Calculated properties

According to r²SCAN+rVV10, Nd2(C2O4)3·6H2O (P-1) has an elastic modulus c45 of -4.1 GPa, an elastic modulus c46 of -2.6 GPa and an elastic modulus c56 of 4.6 GPa.
At the HSE06 level, MnNb2O6 (C2/m) shows a theoretical band-gap energy of 3.77 eV.
At the r2SCAN level, SnZnLi2S4 (Pc) shows an elastic modulus c44 of 21.2 GPa, an elastic modulus c55 of 19.4 GPa, an elastic modulus c66 of 16.3 GPa, an elastic modulus c15 of -0.3 GPa, an elastic modulus c25 of -0.1 GPa and an elastic modulus c35 of 0.4 GPa.
According to HISS, Mn3Si (Fm-3m) (remark: doubtful; without LO-TO splitting) has a maximum zone-center phonon frequency (no LO-TO splitting) of 247 1/cm.
According to r²SCAN+rVV10 with HSE06 band edges, BeO (10-10) [P63mc] covered by K2S (111) [Fm-3m] has a valence band offset Ev(K2S) − Ev(BeO) of 2.86 eV and a conduction band offset Ec(K2S) − Ec(BeO) of -3.38 eV.
At the r²SCAN+U level, PuCo2CsCl8 (R32) shows a Co–Cl nearest-neighbor distance of 2.20 angstrom, a Pu–Cl nearest-neighbor distance of 2.76 angstrom and a Cs–Cl nearest-neighbor distance of 3.71 angstrom.
At the r²SCAN+rVV10 level, ZrTe3 (P21/m) shows a mean Zr on-site force constant of 152 N/m and a mean Te on-site force constant of 91 N/m.
According to r2SCAN, Zr5O2N5 (C2/m) has an elastic modulus c11 of 461 GPa, an elastic modulus c12 of 126 GPa, an elastic modulus c13 of 158 GPa, an elastic modulus c22 of 530 GPa, an elastic modulus c23 of 121 GPa and an elastic modulus c33 of 370 GPa.
At the r2SCAN level, HfZrAs (P-62m) shows a DOS at the Fermi level of 0.47 per eV per atom.
According to r2SCAN, TaFrN2 (Fd-3m) has a volume of 22.1 Å³/atom.
According to HSE06, a neutral Mg vacancy (next to 1 Hf, 5 Mg and 8 Ni) in Mg3HfNi4 (P4/mmm) (32-atom cell) has a mean density of states in a window of roughly ±0.4 eV centred on EF of 0.462 states/eV per atom.
According to PBEsol, PbSiO4 (C2221) has a lowest Γ-point phonon frequency excluding acoustic modes (imaginary reported as negative) of 42.65 1/cm.
According to r²SCAN with HSE06 band edges, V_Y in ZnY2S4 (Pnma) (site 4c at 0.23 0.25 0.49, in the growth that favours it most) has an E_form (EF at midgap) of 2.12 eV.
According to r2SCAN, InSrGe (Pnma) has an unscreened Drude plasma frequency ħω_p of 3.11 eV, a lowest bare plasma energy over all polarisations of 1.91 eV, a lowest plasmon energy of 12.02 eV, a solar absorptance at zero transmittance of 48 %, a daylight transmittance of a 10 nm film of 21 % and a width of the hyperbolic region of 0.00 eV.
At the HISS level, In3ZnBa (I-4m2) shows a volume of 27.8 Å³/atom.
At the r²SCAN+rVV10 level, Cr substituting for Mo in wolframite-type MgMoO4 (P2/c) (1 in 4) shows a theoretical max. energy gap near EF of 2.028 eV and a theoretical energy of the lowest unoccupied state relative to the highest occupied state of 2.028 eV. As measured, undoped MgMoO4 (C2/m) has a band gap of 4.97 eV (single crystal, optical absorption edge).
At the r2SCAN level, Pd7MgTe2 (I4/mmm) shows a real part of the dielectric function at 633 nm of -9.4 and an ε″(633 nm) of 25.
At the HSE06 + spin-orbit coupling level, holes in Ba3(PO4)2 (R-3m) shows an absolute Seebeck coefficient S(T = 600 K) at doping level N = 1e+18 cm⁻³ of 788 μV/K, an absolute Seebeck coefficient S(T = 600 K) at doping level N = 1e+19 cm⁻³ of 590 μV/K, an absolute Seebeck coefficient S(T = 600 K) at doping level N = 1e+20 cm⁻³ of 393 μV/K and an absolute Seebeck coefficient S(T = 600 K) at doping level N = 1e+21 cm⁻³ of 204 μV/K.
According to HSE06, Te_Hg in ordered Hg0.25Cd0.75Te (I-42m) has a (+2/+1) CTL above the VBM of 0.17 eV, a (+2/+1) CTL below the CBM of 0.98 eV, a (+1/0) CTL above the VBM of 0.38 eV and a (+1/0) CTL below the CBM of 0.77 eV.
According to r²SCAN+rVV10, a MgB2 (10-10) [P6/mmm]/Y2SiO5 (20-1) [C2/c] junction (remark: this method failed a lab check: work of separation) has an ideal work of separation (W_sep) of 1.78 J/m².
At the r2SCAN level, FeMn2SbO6 (Pc) (remark: the magnetic order is undecided) shows a site magnetic moment (max.) of 4.12 μB, a saturation magnetization of 0.00 T and an E(lowest non-FM order) − E(FM) of -80 meV per magnetic atom. In the lab, FeMn2SbO6 (ilmenite-type, Fe/Sb disordered, R-3) shows a saturation moment per atom of 0.435 μB (ceramic, 10 K, SQUID magnetometry).
At the r2SCAN level, SnHgCu2Se2S2 (Fmm2) (at 300 K) shows a 50% quantile of the κL-weighted phonon frequency distribution of 23 1/cm and a 90% quantile of the κL-weighted phonon frequency distribution of 83 1/cm.
At the r2SCAN level, Fe3CoRh12 (P4/mmm) shows a plasma energy of 4.40 eV, an rms electron group velocity at EF of 3.60 ×10⁵ m/s, a resistivity–mean free path product (ρλ) of 10.1 ×10⁻¹⁶ Ω m², a lowest Drude plasma frequency of 3.71 eV, a plasma frequency along the direction where it is highest of 4.71 eV and a ρλ product along the best axis of 8.99 ×10⁻¹⁶ Ω m².
At the r²SCAN+rVV10 level, Tl5Nb2Cl12 (C2/m) shows a Nb–Cl nearest-neighbor distance of 2.37 angstrom and a Tl–Cl nearest-neighbor distance of 2.92 angstrom.